DFT results

formula  space group  system  method  remark  result  experiment
Al2Te3  R3  -  r2SCAN+rVV10  -  electron effective mass 0.33 m_e  -
Tl2WO6  P2/c  -  r2SCAN+U  -  magnetic moment 0.00 μB/atom  -
BeS  P42/mnm  -  PBEsol  -  highest zone-centre vibration of the computed cell 629.9 cm⁻¹  -
MgSiF6  Fm-3m  -  HSE06  -  bulk modulus 94 GPa  -
Ca3Mg7Cu4  C2/m  -  r2SCAN  -  width of hyperbolic range 0.00 eV; mean interband ε2 from 800 to 2500 nm 49  -
NiInSn  F-43m  -  r2SCAN  -  states at the Fermi level 0.34 per eV per atom  -
CoI3  C2/m  -  GLLB-SC  -  calculated band gap 1.05 eV  -
CaHfPb2O6  F-43m  -  PBEsol  doubtful  hole mass (harmonic mean over directions) 1.446 m_e  -
orthorhombic YGe3(010)/tetragonal CaHI(001) interface  -  -  r2SCAN+rVV10 with HSE06 band edges  this method failed a lab check: a barrier's change between two metals on one substrate  electron barrier 0.09 eV; hole barrier 3.83 eV  -
PtSeS  C2/m  300 K  r2SCAN+rVV10  -  median speed (heat carriers along the best direction) 2.2 km/s; median lifetime (heat carriers along the best direction) 59 ps  -
LaO(O2)  Cmcm  -  r2SCAN  -  highest phonon frequency 1229 cm-1; mean phonon frequency 317 cm-1; Debye temperature of the mean phonon frequency 608 K; widest phonon gap 391 cm-1; zero point energy 59.0 meV/atom; isochoric specific heat at 298 K 0.433 J/(g K)  -
Ti4W5  P-3m1  under biaxial strain of -1% in the (10-10) plane  PET-OMAD-S (machine-learned potential)  -  volume 15.5 Å³/atom  -
SiO2  P21  -  HSE06  -  calculated smallest direct gap 7.404 eV  SiO2 (P42/mnm): optical gap = 8.75 eV (single crystal, 290 K, optical absorption threshold)
ZrS2Br2  C2/m  under biaxial strain of -1% in the (001) plane  BEEF-vdW  -  volume 28.5 Å³/atom  -
ZnMoN2  R3m  -  r2SCAN  -  formation energy -0.43 eV/atom  -
V5FeRu2  I4/mmm  -  r2SCAN  metallic, and in good metals electrons carry most of the heat  bulk over shear modulus 2.04; longitudinal sound speed 6.24 km/s; transverse sound speed 3.40 km/s; mean sound speed 3.79 km/s; Debye temperature 480 K; minimum lattice thermal conductivity 1.3 W/(m K)  -
CaLaPS  R3m  -  r2SCAN+rVV10 and r2SCAN  -  electron Frohlich coupling 0.985; electron polaron binding 38 meV; electron polaron mass 0.45 m_e; hole Frohlich coupling 1.43; hole polaron binding 55 meV; hole polaron mass 1.2 m_e  -
SrPtGa6  P4/mmm  -  r2SCAN  -  electrons per atom (filled shells, Pt 5d) 8.9; band centre from the Fermi level (filled shells, Pt 5d) -4.05 eV; electrons per atom (filled shells, Ga 4s) 1.1; band centre from the Fermi level (filled shells, Ga 4s) -6.75 eV; electrons per atom (filled shells, Ga 4p) 2.2; band centre from the Fermi level (filled shells, Ga 4p) -3.57 eV  -
Rb3HTe  Pm-3m  -  r2SCAN+rVV10  -  field gradient Vzz (Rb) -3.33 ×10²¹ V/m²; field gradient's asymmetry (Rb) 0.00; quadrupole coupling size (Rb) 10.8 MHz; highest NQR line (Rb) 5.38 MHz; field gradient Vzz (H) 0.00 ×10²¹ V/m²; field gradient Vzz (Te) 0.00 ×10²¹ V/m²  -
ordered InCl0.4Br0.6  C2/m  -  r2SCAN  -  mean electronic relative permittivity 5.657; long-wavelength refractive index (mean over directions) 2.378  -
Tl3InO3  P21/m  -  r2SCAN+rVV10  -  mean Bader basin volume (Tl) 26.6 Å³; mean Bader basin volume (In) 11.8 Å³; mean Bader basin volume (O) 13.0 Å³  -
WO3  P21/c  -  HSE06  -  volume 13.7 Å³/atom  WO3 (P4/nmm): volume = 13.83 Å³/atom (diffraction)
Hf2WRu5B2  P4/mbm  -  r2SCAN  -  colour CIELAB (L*) 80; colour CIELAB (a*) 2; colour CIELAB (b*) 1; colour CIELAB (C*) 2  -
CsMnCrF6  Imma  -  r2SCAN+U  -  largest atomic moment 4.21 μB; magnetisation 0.00 T; lead of parallel spins over the best other order -4 meV per magnetic atom  -
Cd2SiO4  I4/mmm  -  MACE-MPA-0 (machine-learned potential)  -  volume 10.9 Å³/atom  -
MgZn4Sn  F-43m  -  r2SCAN  -  electrons per atom (filled shells, Zn 3d) 10; band centre from the Fermi level (filled shells, Zn 3d) -7.99 eV; electrons per atom (filled shells, Sn 5s) 1.9; band centre from the Fermi level (filled shells, Sn 5s) -7.42 eV; electrons per atom (filled shells, Sn 5p) 3.6; band centre from the Fermi level (filled shells, Sn 5p) -3.90 eV  -
Ta2Ga3  C2/m  -  r2SCAN  metallic, and in good metals electrons carry most of the heat  bulk over shear modulus 1.83; longitudinal sound speed 4.72 km/s; transverse sound speed 2.66 km/s; mean sound speed 2.96 km/s; Debye temperature 347 K; minimum lattice thermal conductivity 0.87 W/(m K)  -
NiAuBi3  P21/m  -  r2SCAN+rVV10  -  elastic constant (C44) 13.2 GPa; elastic constant (C55) 17.8 GPa; elastic constant (C66) 23.8 GPa; elastic constant (C15) -1.0 GPa; elastic constant (C25) 1.0 GPa; elastic constant (C35) -0.7 GPa  -
MgSnN2  I-42d  native N interstitial (N_{i})  r2SCAN with HSE06 band edges  -  unpaired electrons (charge +2) 1; unpaired electrons (charge +1) 2; unpaired electrons (charge 0) 1  -
LaPd2BiSb  P4/nmm  -  r2SCAN  -  field gradient Vzz (La) 3.33 ×10²¹ V/m²; field gradient's asymmetry (La) 0.00; quadrupole coupling size (La) 16.6 MHz; highest NQR line (La) 3.56 MHz; field gradient Vzz (Bi) -38.6 ×10²¹ V/m²; field gradient's asymmetry (Bi) 0.00  -
La6Ru2Ge  C2/c  -  r2SCAN  -  energy above hull 125 meV/atom; cohesive energy 4.82 eV/atom; density 6.92 g/cm³  -
Gd8OsTa7O32  C2  -  HSE06  -  calculated band gap 2.65 eV  -